r²SCAN predicts that B19 MoRh (at 600 kelvin) (remark: metallic, and in good metals electrons carry most of the heat; the lattice part leaves out scattering by electrons, so may be too high) has an a-axis lattice thermal conductivity of 10 W m⁻¹ K⁻¹, a b-direction phonon thermal conductivity k$_{ph}$ of 15 W m⁻¹ K⁻¹ and a lattice thermal conductivity κ$_{l}$ in the c direction of 6.3 W m⁻¹ K⁻¹.
When HfGeO4 (I41/a) is measured, the volume is 10.34 Å³/atom (diffraction). r2SCAN+rVV10 predicts that HfGeO4 (I41/a) has a V/N of 10.2 Å³/atom.
r2SCAN+rVV10 gives CsAg$_{3}$ZrSe$_{4}$ (P$\bar{4}$3m) an average electron effective mass of 0.31 m_0.
r²SCAN predicts that Fe2Pd3Pt4 (C2/m) has a μ_Fe of 3.52 Bohr magnetons.